DFT results

At the a learned potential, quasi-harmonic to first order, at constant pressure, on a structure that the potential relaxed and DFT didn't level, Sr2Pd3Ge4 (Cmcm, no. 63) shows a heat capacity at constant pressure at 300 K by a learned potential of 221.4 J/(mol K).
According to PET-OMAD-S (machine-learned potential), KI (potassium iodide) (Fm-3m, no. 225) (P = 4 GPa) has an average linear CTE at room temperature of 20.11 ppm/°C, a macroscopic Grüneisen parameter at room temperature of 1.596, a molar heat capacity at constant pressure and 300 K of 50.04 J/(mol K) and a S_298.15 of 93.14 J/(mol K). When KI (Fm-3m) at ambient pressure is measured, the linear thermal expansion coefficient is 40 10⁻⁶/K (300 K), the heat capacity is 52.93 J/(mol K) (298 K) and the standard entropy is 106.32 J/(mol K) (298.15 K). When KI (NaCl structure, Fm-3m) at ambient pressure is measured, the Grüneisen parameter is 1.54 (from thermal data).
According to PBEsol, TiCuIrAl (F-43m, no. 216) has a lowest optical-branch frequency at the BZ center (negative for an imaginary mode) of 110.2 1/cm, an average linear CTE at room temperature of 10.12 ppm/°C, a macroscopic Grüneisen parameter at room temperature of 2.094, a molar heat capacity at constant pressure and 300 K of 95.60 J/(mol K) and a S_298.15 of 129.00 J/(mol K).
At the PBEsol level, D022 TaNi3 (I4/mmm, no. 139) shows a lowest optical-branch frequency at the BZ center (negative for an imaginary mode) of 163.9 1/cm, an average linear CTE at room temperature of 8.575 ppm/°C, a CTE perpendicular to c at room temperature of 7.185 ppm/°C, a linear thermal expansion coefficient parallel to the c axis at room temperature of 11.36 ppm/°C, a macroscopic Grüneisen parameter at room temperature of 1.923 and a molar heat capacity at constant pressure and 300 K of 95.36 J/(mol K).
According to PBEsol, harmonic, ThNiSn (F-43m) (element: Sn) has an ω_upper/ω_lower for the first phonon band gap (PBEsol, 1 if none) of 1, a phonon zero-point energy (ZPE) with the PBEsol functional of 23.1 meV per atom, a harmonic lattice entropy at 298 K from PBEsol phonons of 118.2 J/(mol K), a harmonic Cv(298 K) from PBEsol of 72.6 J/(mol K), an average Sn vibrational frequency (PBEsol) of 130 1/cm and a one-dimensional root mean square displacement of tin atoms at 298 K (PBEsol) of 0.074 Å.
At the PBEsol, quasi-harmonic to first order, at constant pressure, with the electrons' part, if any level, YIr2P2 (P-3m1) shows a PBEsol specific heat at constant pressure at room temperature of 115.0 J/(mol K).
At the PET-OMAD-S (machine-learned potential) level, WC-type vanadium nitride (VN) shows a S_298.15 of 21.82 J/(mol K). In the lab, VN (Fm-3m) shows a standard entropy of 37.28 J/(mol K) (298 K, low-temperature calorimetry).
According to self-consistent phonons (a learned potential corrected by r2SCAN, on DFT's structure as the potential relaxed it when warm), Na2ThTi3O9 (P-3c1, no. 165) (temperature: 300) has a SCPH phonon entropy Sph(300 K) from an ML potential with an r²SCAN correction of 306 J/(mol K), a SCPH stabilisation temperature with a machine-learned force field corrected to the r2SCAN level of 0.0 K and an anharmonicity measure σ^A at room temperature without zero-point motion (SCPH, r2SCAN-corrected potential) of 0.27.
At the PBEsol level, ordered Sn0.375Si0.625 (P-4m2, no. 115) shows a lowest optical-branch frequency at the BZ center (negative for an imaginary mode) of 57.84 1/cm, an average linear CTE at room temperature of 3.981 ppm/°C, a macroscopic Grüneisen parameter at room temperature of 0.558, a molar heat capacity at constant pressure and 300 K of 21.95 J/(mol K) and a S_298.15 of 28.49 J/(mol K).
According to a learned potential, harmonic, at constant volume, on a structure that the potential relaxed and DFT didn't, Lu5ScGa10O24 (I-4c2, no. 120) has a harmonic heat capacity at 298 K by a learned potential of 744 J/(mol K).
According to PBEsol, antiperovskite La3AlN (Pm-3m) has an average linear CTE at room temperature of 7.187 ppm/°C, a macroscopic Grüneisen parameter at room temperature of 0.987, a molar heat capacity at constant pressure and 300 K of 120.30 J/(mol K) and a S_298.15 of 193.20 J/(mol K).
At the PET-OMAD-S (machine-learned potential) level, ordered LaAs0.25P0.75 (Pm-3m, no. 221) shows an average linear CTE at room temperature of 13.24 ppm/°C, a macroscopic Grüneisen parameter at room temperature of 1.755, a molar heat capacity at constant pressure and 300 K of 49.20 J/(mol K) and a S_298.15 of 80.88 J/(mol K).
At the r2SCAN+U, harmonic level, Pt2CrO6 (Pmn21, no. 31) shows a first phononic bandgap edge ratio f_upper/f_lower from r2SCAN+U (1 when there is no gap) of 1.06, a zero-point energy (r2SCAN+U) of 77.7 meV per atom and a r2SCAN+U vibrational entropy S_vib at 298 K of 140.4 J/(mol K).
According to PBEsol, ordered In0.5Ga0.5N (R-3m, no. 166) has a lowest optical-branch frequency at the BZ center (negative for an imaginary mode) of 126.4 1/cm, an average linear CTE at room temperature of 13.15 ppm/°C, a CTE perpendicular to c at room temperature of 13.88 ppm/°C, a linear thermal expansion coefficient parallel to the c axis at room temperature of 11.70 ppm/°C, a macroscopic Grüneisen parameter at room temperature of 2.502 and a molar heat capacity at constant pressure and 300 K of 42.84 J/(mol K).
At the r2SCAN+U, harmonic level, CeMgF6 (P21/c) shows a first phononic bandgap edge ratio f_upper/f_lower from r2SCAN+U (1 when there is no gap) of 1.41, a zero-point energy (r2SCAN+U) of 47.1 meV per atom and a r2SCAN+U vibrational entropy S_vib at 298 K of 220.8 J/(mol K).
According to PET-OMAD-S (machine-learned potential), MgAg2Cd (Fm-3m) has a lowest optical-branch frequency at the BZ center (negative for an imaginary mode) of 92.28 1/cm, an average linear CTE at room temperature of 22.57 ppm/°C, a macroscopic Grüneisen parameter at room temperature of 2.421, a molar heat capacity at constant pressure and 300 K of 100.92 J/(mol K) and a S_298.15 of 168.88 J/(mol K).